DFT results

Q: What does rev-vdW-DF2 give for Al1 B1 N2 [Cm] (-1% biaxial strain in the (001) plane)?
A: The volume per atom is 9 Å3/atom.

Q: What does DFT-PBEsol give for sodium indate [R3̄m] (-1.5% uniaxial strain along [0001])?
A: The volume per atom is 12 Å3/atom.

Q: What does DFT-PBE give for As1 I1 In4 Te4 [Pmm2]?
A: The volume per atom is 38 Å3/atom.

Task: estimate the PET-OMAD-S (machine-learned potential) result for half-Heusler HfNiSn [F-43m].
Answer: volume per atom 18 Å3/atom
Experimentally, it has a volume of 18.77 Å³/atom (diffraction).

Task: estimate the DFT-PBE result for Ge1 In7 Ir1 O8 [F4̄3m].
Answer: volume per atom 16 Å3/atom

Q: What does DFT-PBE give for Sr5Ge3 [I4/mcm]?
A: The volume per atom is 33 Å3/atom.
Experimentally, it has a volume of 32.61 Å³/atom (298 K, diffraction).

Task: estimate the DFT-PBE result for TiRe2 [I4/mmm].
Answer: volume per atom 15 Å3/atom

Q: What does WC give for cubic BAs [F-43m]?
A: The volume per atom is 14 Å3/atom.
Experiment gives BAs (F-43m) a volume of 13.63 Å³/atom (diffraction).

Q: What does DFT-PBEsol give for C15 LaNi2 [Fd-3m]?
A: The volume per atom is 16 Å3/atom.
In the lab, it shows a volume of 16.56 Å³/atom (diffraction).

Q: What does DFT-PBEsol give for Bi1 F1 Te1 [P6₃mc]?
A: The volume per atom is 27 Å3/atom.

Task: estimate the PET-MAD-S 1.6 (machine-learned potential) result for Cu2PdH2 [I4/mmm].
Answer: volume per atom 9 Å3/atom

Task: estimate the r2SCAN+rVV10 result for orthorhombic lead chloride.
Answer: volume per atom 26 Å3/atom
As measured, PbCl2 (Pnma) has a volume of 25.91 Å³/atom (diffraction).

Task: estimate the DFT-r2SCAN result for Sm30O44(O2) [C2/m].
Answer: volume per atom 15 Å3/atom

Task: estimate the DFT-PBEsol result for 4H-silver [P6₃/mmc] (at 5 GPa).
Answer: volume per atom 16 Å3/atom
When Ag (P63/mmc) at ambient pressure is measured, the volume is 18.04 Å³/atom (diffraction).

Task: estimate the PET-OMAD-S (machine-learned potential) result for K1 Nb1 O2 [P6₃/mmc].
Answer: volume per atom 12 Å3/atom

Task: estimate the DFT-PBEsol result for Mo2 Nb1 Ti1 [Fm3̄m].
Answer: volume per atom 16 Å3/atom